Calculated properties

| compound | symmetry | case | observed | functional | remark | result |
|---|---|---|---|---|---|---|
| B20 RuGe | P213 | Cl substituting for Ge, 6.25% Cl | undoped RuGe (B20 cubic, P213): band gap = 0.15 eV (ceramic, electrical resistivity) | HSE06 hybrid DFT | doubtful: a hybrid seldom loses a moment, so this one has probably kept a false state from its start | calculated widest gap near the Fermi level 0.372 eV; calculated gap between filled and empty levels 0.000 eV; net spin moment of the cell 0.000 μB; largest spin moment on one atom 0.000 μB |
| ordered In0.25Ga0.75Te0.75S0.25 | P3m1 | neutral point defect Vac_{Ga} (site 2 of 3), supercell size: 32 atoms | - | PBE0 | - | calculated widest gap near the Fermi level 0.801 eV; calculated gap between filled and empty levels 0.000 eV |